Simulation summary

PET-OMAD-S (machine-learned potential) run on zinc-blende ZnS (F-43m), +1% (001) biaxial strain finished: volume = 19.4 Å³/atom; vs experimental value: unstrained ZnS (F-43m): volume = 20.51 Å³/atom (diffraction)
r²SCAN+rVV10 run on CdIn4Sb4Se (R3m) finished: density = 5.64 g/cm³, energy above competing phases = 18 meV/atom, cohesive energy = 2.87 eV/atom
r2SCAN run on BeGeV2O8 (P-4) finished: density = 2.53 g/cm³, energy above competing phases = 44 meV/atom, cohesive energy = 5.67 eV/atom
revPBE run on WTaC2 (Pmm2) (remark: doubtful: it includes the strain energy of another functional's geometry) finished: energy of formation = -0.19 eV/atom